In the gas phase, praseodymium has a first ionization potential of 528 kJ/mol as a free atom. Neodymium has a first ionization potential of 533 kJ/mol. What is the first ionization potential of promethium? It is 539 kJ/mol. In the gas phase, samarium has a first ionization potential of 545 kJ/mol as a free atom.